First-principles data

Compound; Space group; Case; experiment; Functional; Remark; Result
monoclinic In5As3Sb2; #12; -; -; GGA-PBEsol; -; bulk modulus 64 GPa
rhombohedral lithium hafnium chloride; #148; -3% strain along [11-20], no Poisson relaxation; -; HSE06+D3; without LO-TO splitting; highest zone-center phonon frequency 344 cm-1
orthorhombic In2Mg5Sr; #71; -; -; r²SCAN; -; "electrons per atom (filled shells, In 5s) 1.7; band centre from the Fermi level (filled shells, In 5s) -5.70 eV; electrons per atom (filled shells, In 5p) 3.8; band centre from the Fermi level (filled shells, In 5p) -1.90 eV"
cubic SrBa3O4; #221; electron transport; -; r2SCAN + SOC; -; "Seebeck coefficient at 600 K (doping 1e+18 per cm³) -608 μV/K; Seebeck coefficient at 600 K (doping 1e+19 per cm³) -411 μV/K; Seebeck coefficient at 600 K (doping 1e+20 per cm³) -219 μV/K; Seebeck coefficient at 600 K (doping 1e+21 per cm³) -70 μV/K"
tetragonal Al2FeTi2; #141; -; -; r²SCAN; -; "electrons per atom (filled shells, Ti 3d) 2.9; band centre from the Fermi level (filled shells, Ti 3d) -1.64 eV; electrons per atom (filled shells, Fe 3d) 7.0; band centre from the Fermi level (filled shells, Fe 3d) -1.65 eV; electrons per atom (filled shells, Al 3p) 2.5; band centre from the Fermi level (filled shells, Al 3p) -2.63 eV"
β-barium orthotitanate; -; -; formation enthalpy -3.321 eV per atom; optB88-vdW; -; formation energy -3.32 eV/atom
hexagonal NiHf6Si2; #189; -; -; r²SCAN; -; "width of hyperbolic range 0.00 eV; mean interband ε2 from 800 to 2500 nm 31"
MgCd2HgTe4; P-42m; -; -; optB86b-vdW; -; calculated band gap 0.56 eV
TiMoB2; Amm2; -; -; r2SCAN, harmonic; -; "top of the phonon spectrum by r2SCAN 747 cm⁻¹; lowest phonon among the waves that double the cell (negative if imaginary) by r2SCAN 165 cm⁻¹; ratio of the lowest phonon gap's upper edge to its lower by r2SCAN (1 if there is no gap) 1.32"
NbNiCo4; F-43m; on the lattice of NbRhCo4; -; PET-OMat-S (machine-learned potential); without LO-TO splitting; highest zone-center phonon frequency 353 cm-1
orthorhombic TaSnCu2Te5; #20; -; -; r2SCAN+rVV10; -; formation energy -0.20 eV/atom
orthorhombic SnTi2; #63; -; -; r²SCAN; -; sizes of spin moments (with spin-orbit coupling, Ti) 0.74 μB
monoclinic SnSrBr4; #12; (1 0 0) face; -; r²SCAN; -; surface energy 0.02 J/m2
tetragonal AlGa2N3; #115; neutral V(Ga) defect (site 2 of 3), 48-atom host supercell; -; r²SCAN; -; "mean outward shift of the defect site's first shell of neighbours 0.289 Å; largest shift of a host atom 0.293 Å"
orthorhombic NH4B3H8; #63; -; -; r2SCAN+rVV10 shifted to the HSE06 gap; -; "refractive index at 589 nm (along a) 1.62; refractive index at 589 nm (along b) 1.67; refractive index at 589 nm (along c) 1.70"
orthorhombic ruthenium sesquisilicide; -; -; -; r²SCAN; -; distance to the next valence band 0.41 eV